Computed values

triclinic BaLaNiNbO$_{6}$ (#1) was studied in hybrid DFT (HSE06), where its clamped-ion dielectric permittivity ε(∞) equals 4.68, its optical refractive index equals 2.16, its birefringence equals 0.035, its optical reflectivity at photon energies below E$_{g}$ equals 0.135 and its electronic polarizability equals 17.2 Å³ per formula unit. Within hybrid DFT (HSE06), the yttrium copper tungsten oxide YCuW2O8 (P-1) is found to have a clamped-ion dielectric permittivity ε(∞) of 4.36, an optical refractive index of 2.09, a birefringence of 0.198, an optical reflectivity at photon energies below E$_{g}$ of 0.124 and an electronic polarizability of 19.5 Å³ per formula unit. BiNiO3 (R3) was studied in hybrid DFT (HSE06), where its clamped-ion dielectric permittivity ε(∞) equals 6.31, its optical refractive index equals 2.51, its birefringence equals 0.066, its optical reflectivity at photon energies below E$_{g}$ equals 0.185 and its electronic polarizability equals 9.39 Å³ per formula unit. rhombohedral BiFeO$_{3}$ (#160) was studied in hybrid DFT (HSE06), where its clamped-ion dielectric permittivity ε(∞) equals 5.76, its optical refractive index equals 2.40, its birefringence equals 0.106, its optical reflectivity at photon energies below E$_{g}$ equals 0.170 and its electronic polarizability equals 9.52 Å³ per formula unit. As measured, BiFeO3 (R3c) has a refractive index of 2.6 (film, at 635 nm, transmission). As measured, BiFeO3 (R3c) has a size of the birefringence of 0.34 (at 550 nm, optically negative, 297 K, retardation measured on an oblique cut). cubic Na$_{4}$Ga$_{3}$Ge$_{3}$O$_{12}$Cl (#218) was studied in DFT (r2SCAN), where its clamped-ion dielectric permittivity ε(∞) equals 2.50, its phonon contribution to the static permittivity equals 3.03, its optical refractive index equals 1.58, its birefringence equals 0.000, its optical reflectivity at photon energies below E$_{g}$ equals 0.051 and its electronic polarizability equals 30.2 Å³ per formula unit. Within r2SCAN and r2SCAN+rVV10, PtSnS4 (C2/m) is found to have a clamped-ion dielectric permittivity ε(∞) of 9.14, a phonon contribution to the static permittivity of 3.75, an optical refractive index of 3.02, a birefringence of 0.752, an optical reflectivity at photon energies below E$_{g}$ of 0.253 and an electronic polarizability of 21.9 Å³ per formula unit. Within hybrid DFT (HSE06), orthorhombic SnO(SO$_{4}$) (#62) is found to have a clamped-ion dielectric permittivity ε(∞) of 2.78, a lowest zone-center optical phonon frequency of -13 cm⁻¹ and a highest optical phonon frequency for q → 0 including the nonanalytic term of 1297 cm⁻¹. Within DFT (r2SCAN), hexagonal Sr$_{3}$Ta$_{6}$Si$_{4}$O$_{26}$ (#189) is found to have a clamped-ion dielectric permittivity ε(∞) of 3.77, a phonon contribution to the static permittivity of 40.2, an optical refractive index of 1.94, a birefringence of 0.158, an optical reflectivity at photon energies below E$_{g}$ of 0.102 and an electronic polarizability of 60.4 Å³ per formula unit. monoclinic Bi$_{2}$WO$_{6}$ (#12) was studied in hybrid DFT (HSE06), where its clamped-ion dielectric permittivity ε(∞) equals 5.72, its optical refractive index equals 2.39, its birefringence equals 0.148, its optical reflectivity at photon energies below E$_{g}$ equals 0.168 and its electronic polarizability equals 18.2 Å³ per formula unit. tetragonal Ba$_{5}$OSe$_{4}$ (#79) was studied in hybrid DFT (HSE06), where its clamped-ion dielectric permittivity ε(∞) equals 4.57, its optical refractive index equals 2.14, its birefringence equals 0.003, its optical reflectivity at photon energies below E$_{g}$ equals 0.132 and its electronic polarizability equals 43.2 Å³ per formula unit. Within r2SCAN and r2SCAN+rVV10, orthorhombic Sr$_{2}$MgBi$_{2}$ (#36) is found to have a clamped-ion dielectric permittivity ε(∞) of 9.94, a phonon contribution to the static permittivity of 5.95, an optical refractive index of 3.15, a birefringence of 0.043, an optical reflectivity at photon energies below E$_{g}$ of 0.269 and an electronic polarizability of 31.5 Å³ per formula unit. Within hybrid DFT (HSE06), demicheleite-(Br) (BiSBr) (#62) is found to have a clamped-ion dielectric permittivity ε(∞) of 7.26, an optical refractive index of 2.69, a birefringence of 0.480, an optical reflectivity at photon energies below E$_{g}$ of 0.210 and an electronic polarizability of 13.2 Å³ per formula unit. Within r2SCAN+U and HSE06, Bi2FeAlO6 (R3) is found to have a clamped-ion dielectric permittivity ε(∞) of 5.64, a phonon contribution to the static permittivity of 39.7, an optical refractive index of 2.38, a birefringence of 0.080, an optical reflectivity at photon energies below E$_{g}$ of 0.166 and an electronic polarizability of 17.2 Å³ per formula unit. Within hybrid DFT (HSE06), K2Pb(SO4)2 (R-3m) is found to have a clamped-ion dielectric permittivity ε(∞) of 2.76, an optical refractive index of 1.66, a birefringence of 0.076, an optical reflectivity at photon energies below E$_{g}$ of 0.062 and an electronic polarizability of 16.1 Å³ per formula unit. Measurements on K2Pb(SO4)2 (R-3m) find a refractive index of 1.712 (palmierite, at 589 nm). monoclinic Rb$_{3}$VO(CO$_{3}$)(O$_{2}$)$_{2}$ (#8) was studied in hybrid DFT (HSE06), where its clamped-ion dielectric permittivity ε(∞) equals 2.48, its optical refractive index equals 1.58, its birefringence equals 0.017, its optical reflectivity at photon energies below E$_{g}$ equals 0.050 and its electronic polarizability equals 17.0 Å³ per formula unit. Within hybrid DFT (HSE06), monoclinic K$_{2}$C$_{6}$O$_{4}$Br$_{2}$·2H$_{2}$O (#14) is found to have a clamped-ion dielectric permittivity ε(∞) of 2.97, an optical refractive index of 1.72, a birefringence of 0.237, an optical reflectivity at photon energies below E$_{g}$ of 0.071 and an electronic polarizability of 24.4 Å³ per formula unit. Within r2SCAN and HSE06, Nd3ReO7 (Cmcm) (remark: has imaginary modes) is found to have a clamped-ion dielectric permittivity ε(∞) of 4.72, an optical refractive index of 2.17, a birefringence of 0.069, an optical reflectivity at photon energies below E$_{g}$ of 0.137, an electronic polarizability of 20.4 Å³ per formula unit and a highest infrared-active longitudinal optical mode frequency of 708 cm⁻¹. Rb2Hg2PdCl8 (C2/m) was studied in hybrid DFT (HSE06), where its clamped-ion dielectric permittivity ε(∞) equals 3.24, its optical refractive index equals 1.80, its birefringence equals 0.167, its optical reflectivity at photon energies below E$_{g}$ equals 0.082 and its electronic polarizability equals 35.6 Å³ per formula unit. monoclinic Pb$_{2}$MnV$_{2}$O$_{8}$(OH) (#11) was studied in hybrid DFT (HSE06), where its clamped-ion dielectric permittivity ε(∞) equals 4.68, its optical refractive index equals 2.16, its birefringence equals 0.149, its optical reflectivity at photon energies below E$_{g}$ equals 0.135 and its electronic polarizability equals 25.6 Å³ per formula unit. rhombohedral Ba$_{2}$NBr (#166) was studied in r2SCAN and r2SCAN+rVV10, where its clamped-ion dielectric permittivity ε(∞) equals 4.98, its phonon contribution to the static permittivity equals 27.1, its optical refractive index equals 2.23, its birefringence equals 0.107, its optical reflectivity at photon energies below E$_{g}$ equals 0.145 and its electronic polarizability equals 15.7 Å³ per formula unit. monoclinic SrBiO$_{2}$(NO$_{3}$) (#8) was studied in DFT (r2SCAN), where its clamped-ion dielectric permittivity ε(∞) equals 3.43, its phonon contribution to the static permittivity equals 6.38, its optical refractive index equals 1.85, its birefringence equals 0.135, its optical reflectivity at photon energies below E$_{g}$ equals 0.089 and its electronic polarizability equals 12.8 Å³ per formula unit. monoclinic YScGe$_{2}$O$_{7}$ (#5) was studied in hybrid DFT (HSE06), where its clamped-ion dielectric permittivity ε(∞) equals 3.29, its optical refractive index equals 1.81, its birefringence equals 0.040, its optical reflectivity at photon energies below E$_{g}$ equals 0.084 and its electronic polarizability equals 14.9 Å³ per formula unit. Hg2OI (C2/c) was studied in r2SCAN and r2SCAN+rVV10, where its clamped-ion dielectric permittivity ε(∞) equals 7.08, its phonon contribution to the static permittivity equals 9.03, its optical refractive index equals 2.66, its birefringence equals 0.549, its optical reflectivity at photon energies below E$_{g}$ equals 0.206 and its electronic polarizability equals 16.1 Å³ per formula unit. hexagonal WTeSe (#187) was studied in r2SCAN and r2SCAN+rVV10, where its clamped-ion dielectric permittivity ε(∞) equals 13.5, its phonon contribution to the static permittivity equals 0.45, its optical refractive index equals 3.68, its birefringence equals 1.367, its optical reflectivity at photon energies below E$_{g}$ equals 0.328 and its electronic polarizability equals 13.3 Å³ per formula unit. Within hybrid DFT (HSE06), monoclinic Al$_{2}$Ge$_{2}$O$_{7}$ (#12) is found to have a clamped-ion dielectric permittivity ε(∞) of 3.09, an optical refractive index of 1.76, a birefringence of 0.045, an optical reflectivity at photon energies below E$_{g}$ of 0.075 and an electronic polarizability of 11.5 Å³ per formula unit. orthorhombic Cs$_{2}$HfWB$_{2}$O$_{9}$ (#19) was studied in DFT (r2SCAN), where its clamped-ion dielectric permittivity ε(∞) equals 2.75, its lowest zone-center optical phonon frequency equals 26 cm⁻¹ and its highest optical phonon frequency for q → 0 including the nonanalytic term equals 1460 cm⁻¹. Within DFT (r2SCAN), orthorhombic Ca$_{2}$InGaO$_{5}$ (#36) is found to have a clamped-ion dielectric permittivity ε(∞) of 3.73, a phonon contribution to the static permittivity of 7.76, an optical refractive index of 1.93, a birefringence of 0.041, an optical reflectivity at photon energies below E$_{g}$ of 0.101 and an electronic polarizability of 13.2 Å³ per formula unit. cubic KCl (#225) was studied in DFT (r2SCAN) (remark: a coarse k-mesh leaves it low), where its relative permittivity (electronic part) equals 2.3. As measured, KCl (Fm-3m) has an electronic permittivity of 2.19 (NaCl type, optical frequency). Within hybrid DFT (HSE06), double perovskite Ca$_{2}$ScNbO$_{6}$ is found to have a clamped-ion dielectric permittivity ε(∞) of 4.21, an optical refractive index of 2.05, a birefringence of 0.017, an optical reflectivity at photon energies below E$_{g}$ of 0.119 and an electronic polarizability of 15.0 Å³ per formula unit. Within hybrid DFT (HSE06), triclinic CaY$_{3}$Ti$_{4}$O$_{12}$ (#1) is found to have a clamped-ion dielectric permittivity ε(∞) of 4.95, an optical refractive index of 2.23, a birefringence of 0.069, an optical reflectivity at photon energies below E$_{g}$ of 0.144 and an electronic polarizability of 31.4 Å³ per formula unit. Within DFT (r2SCAN), rhombohedral Na$_{2}$Pb$_{2}$Te$_{3}$ (#166) is found to have a clamped-ion dielectric permittivity ε(∞) of 10.67. Within r2SCAN+U and HSE06, triclinic SrMn$_{2}$(PO$_{4}$)$_{2}$ (#2) is found to have a clamped-ion dielectric permittivity ε(∞) of 2.76, a phonon contribution to the static permittivity of 6.34, an optical refractive index of 1.66, a birefringence of 0.015, an optical reflectivity at photon energies below E$_{g}$ of 0.062 and an electronic polarizability of 15.2 Å³ per formula unit.